Within PBEsol, hcp Tc (P63/mmc) is found to have a DOS near E<sub>F</sub> (about ±0.2 eV) of 0.973 states/eV per atom, an average v<sub>F</sub> of 5.164 10⁵ m/s, an orientationally averaged unscreened plasma frequency of 8.317 eV, a Drude plasma frequency for light polarized in the basal plane of 7.718 eV, an ω<sub>p</sub> ∥ c of 9.402 eV and a direction-averaged ρλ of 4.791 10⁻¹⁶ Ω m².
full-Heusler ScPt<sub>2</sub>Sn was studied in WC, where its DOS near E<sub>F</sub> (about ±0.2 eV) equals 0.519 states/eV per atom and its average v<sub>F</sub> equals 6.444 10⁵ m/s.
Within LDA, In<sub>2</sub>AlP<sub>3</sub> (#164) is found to have a DOS near E<sub>F</sub> (about ±0.2 eV) of 0.449 states/eV per atom.
Within r2SCAN+D4, α′-Ag<sub>3</sub>In (#221) (remark: doubtful) is found to have a DOS near E<sub>F</sub> (about ±0.2 eV) of 0.286 states/eV per atom.
rock-salt titanium carbide (#225) (P = 6 GPa) was studied in AM05, where its DOS near E<sub>F</sub> (about ±0.2 eV) equals 0.149 states/eV per atom, its orientationally averaged unscreened plasma frequency equals 3.584 eV and its direction-averaged ρλ equals 23.60 10⁻¹⁶ Ω m².
palladium (#225) (-1.2% uniaxial strain parallel to [001]) was studied in r2SCAN, where its DOS near E<sub>F</sub> (about ±0.2 eV) equals 2.049 states/eV per atom, its average v<sub>F</sub> equals 2.932 10⁵ m/s, its orientationally averaged unscreened plasma frequency equals 7.304 eV, its Drude plasma frequency for light polarized in the basal plane equals 7.304 eV, its ω<sub>p</sub> ∥ c equals 7.304 eV and its direction-averaged ρλ equals 4.405 10⁻¹⁶ Ω m². Experimentally, unstrained Pd (Fm-3m) has a plasma energy of 5.67 eV (from infrared Drude fit, optical), a plasma energy of 5.46 eV (Drude fit by eye to infrared optical constants) and a plasma energy of 5.5 eV.
ordered Nb<sub>0.5</sub>Ta<sub>0.5</sub>N (#164) was studied in PBEsol, where its DOS near E<sub>F</sub> (about ±0.2 eV) equals 0.283 states/eV per atom, its average v<sub>F</sub> equals 4.431 10⁵ m/s, its Hill shear modulus equals 207.1 GPa, its Young's modulus (Voigt–Reuss–Hill average) equals 516.5 GPa, its C<sub>11</sub> equals 524.7 GPa and its C<sub>12</sub> equals 272.9 GPa.
NbRu<sub>2</sub> (#139) was studied in r2SCAN+SOC, where its DOS near E<sub>F</sub> (about ±0.2 eV) equals 0.733 states/eV per atom and its average v<sub>F</sub> equals 4.606 10⁵ m/s.
Within PBE, AlAg (#166) is found to have a DOS near E<sub>F</sub> (about ±0.2 eV) of 0.333 states/eV per atom and an average v<sub>F</sub> of 9.798 10⁵ m/s.
Ga<sub>2</sub>Ge (#140) was studied in PBE, where its DOS near E<sub>F</sub> (about ±0.2 eV) equals 0.385 states/eV per atom.
bcc potassium (P = 4 GPa) was studied in r2SCAN+rVV10, where its DOS near E<sub>F</sub> (about ±0.2 eV) equals 0.628 states/eV per atom and its average v<sub>F</sub> equals 8.498 10⁵ m/s.
Within PBEsol, TiMoN (#119) is found to have a DOS near E<sub>F</sub> (about ±0.2 eV) of 0.545 states/eV per atom, a Hill shear modulus of 120.7 GPa, a Young's modulus (Voigt–Reuss–Hill average) of 309.7 GPa, a C<sub>11</sub> of 508.5 GPa, a C<sub>12</sub> of 144.9 GPa and a C<sub>13</sub> of 154.8 GPa.
beryllium (#194) was studied in r2SCAN, where its DOS near E<sub>F</sub> (about ±0.2 eV) equals 0.056 states/eV per atom, its orientationally averaged unscreened plasma frequency equals 5.903 eV, its Drude plasma frequency for light polarized in the basal plane equals 6.323 eV, its ω<sub>p</sub> ∥ c equals 4.955 eV, its direction-averaged ρλ equals 19.06 10⁻¹⁶ Ω m² and its ρ<sub>0λ</sub> within the basal plane equals 17.02 10⁻¹⁶ Ω m².
Nb<sub>2</sub>CAs MAX phase was studied in PBE, where its DOS near E<sub>F</sub> (about ±0.2 eV) equals 0.372 states/eV per atom.
Within r2SCAN, WC-type molybdenum phosphide is found to have a DOS near E<sub>F</sub> (about ±0.2 eV) of 0.372 states/eV per atom, an average v<sub>F</sub> of 6.397 10⁵ m/s, an orientationally averaged unscreened plasma frequency of 5.503 eV, a Drude plasma frequency for light polarized in the basal plane of 5.183 eV, an ω<sub>p</sub> ∥ c of 6.092 eV and a direction-averaged ρλ of 11.45 10⁻¹⁶ Ω m².
Zr<sub>2</sub>TaHfN<sub>4</sub> (#187) was studied in PBEsol, where its DOS near E<sub>F</sub> (about ±0.2 eV) equals 0.362 states/eV per atom, its Hill shear modulus equals 172.1 GPa, its Young's modulus (Voigt–Reuss–Hill average) equals 431.1 GPa, its C<sub>11</sub> equals 549.0 GPa, its C<sub>12</sub> equals 160.1 GPa and its C<sub>13</sub> equals 155.6 GPa.
NaAu<sub>2</sub> (#227) was studied in PBEsol, where its DOS near E<sub>F</sub> (about ±0.2 eV) equals 0.228 states/eV per atom, its Hill shear modulus equals 32.33 GPa, its Young's modulus (Voigt–Reuss–Hill average) equals 86.37 GPa, its C<sub>11</sub> equals 118.4 GPa, its C<sub>12</sub> equals 72.48 GPa and its C<sub>44</sub> equals 40.65 GPa.
Within LDA, niccolite (nickel arsenide) is found to have a DOS near E<sub>F</sub> (about ±0.2 eV) of 0.546 states/eV per atom.
GaAlNAs (P3m1) was studied in PW91, where its DOS near E<sub>F</sub> (about ±0.2 eV) equals 0.147 states/eV per atom.
9R lithium (#166) was studied in r2SCAN+D4, where its DOS near E<sub>F</sub> (about ±0.2 eV) equals 0.457 states/eV per atom and its average v<sub>F</sub> equals 8.531 10⁵ m/s.
Within PBEsol, LaCu<sub>2</sub>Si<sub>2</sub> (#139) is found to have a DOS near E<sub>F</sub> (about ±0.2 eV) of 0.284 states/eV per atom, an orientationally averaged unscreened plasma frequency of 4.951 eV, a Drude plasma frequency for light polarized in the basal plane of 4.914 eV, an ω<sub>p</sub> ∥ c of 5.025 eV, a direction-averaged ρλ of 14.97 10⁻¹⁶ Ω m² and a ρ<sub>0λ</sub> within the basal plane of 16.03 10⁻¹⁶ Ω m².
CsCl-type HfRu was studied in MS2, where its DOS near E<sub>F</sub> (about ±0.2 eV) equals 0.196 states/eV per atom and its average v<sub>F</sub> equals 8.468 10⁵ m/s.
blue gold (AuIn<sub>2</sub>) (+1.6% biaxial (001) strain at constant perpendicular cell length) was studied in PBE+D3(BJ), where its DOS near E<sub>F</sub> (about ±0.2 eV) equals 0.350 states/eV per atom and its average v<sub>F</sub> equals 11.41 10⁵ m/s.
V2WCN2 (P3m1) was studied in PW91, where its DOS near E<sub>F</sub> (about ±0.2 eV) equals 0.248 states/eV per atom.
Within PBE, HfTa<sub>2</sub>N<sub>3</sub> (#164) is found to have a DOS near E<sub>F</sub> (about ±0.2 eV) of 0.370 states/eV per atom.
W<sub>2</sub>PdB<sub>2</sub> (#71) (using the W<sub>2</sub>CoB<sub>2</sub> cell parameters) was studied in PBEsol, where its DOS near E<sub>F</sub> (about ±0.2 eV) equals 0.301 states/eV per atom, its orientationally averaged unscreened plasma frequency equals 4.314 eV and its direction-averaged ρλ equals 13.99 10⁻¹⁶ Ω m².
The (11-20) surface of IrPd2NiSi2 (P3m1) (5.9 Å film) was studied in PBE, where its DOS near E<sub>F</sub> (about ±0.2 eV) equals 0.510 states/eV per atom.
Within PBEsol, B1 hafnium nitride is found to have a DOS near E<sub>F</sub> (about ±0.2 eV) of 0.300 states/eV per atom, an average v<sub>F</sub> of 11.00 10⁵ m/s, a Hill shear modulus of 170.3 GPa, a Young's modulus (Voigt–Reuss–Hill average) of 428.2 GPa, a C<sub>11</sub> of 657.0 GPa and a C<sub>12</sub> of 112.1 GPa. In the lab, HfN (Fm-3m) shows a shear modulus of 174 GPa (rock salt), a Young's modulus of 420 GPa (ceramic, 298 K, 5% porosity), a C11 of 679 GPa (rock salt) and a C12 of 119 GPa (295 K, neutron scattering).
mercury sulfide (#194) was studied in LAK, where its DOS near E<sub>F</sub> (about ±0.2 eV) equals 0.135 states/eV per atom.
Within r2SCAN, Zr2HfC (P63/mmc) is found to have a DOS near E<sub>F</sub> (about ±0.2 eV) of 0.495 states/eV per atom, a Hill shear modulus of 80.20 GPa, a Young's modulus (Voigt–Reuss–Hill average) of 199.0 GPa, a C<sub>11</sub> of 266.7 GPa, a C<sub>12</sub> of 81.72 GPa and a C<sub>13</sub> of 59.34 GPa.
Within PW91, TiCoCu<sub>2</sub> (#99) (remark: doubtful) is found to have a DOS near E<sub>F</sub> (about ±0.2 eV) of 0.566 states/eV per atom.
Within r2SCAN, Si<sub>3</sub>NbN<sub>4</sub> (#221) is found to have a DOS near E<sub>F</sub> (about ±0.2 eV) of 0.414 states/eV per atom, a Hill shear modulus of 74.13 GPa, a Young's modulus (Voigt–Reuss–Hill average) of 197.9 GPa, a C<sub>11</sub> of 339.0 GPa, a C<sub>12</sub> of 129.9 GPa and a C<sub>44</sub> of 58.72 GPa.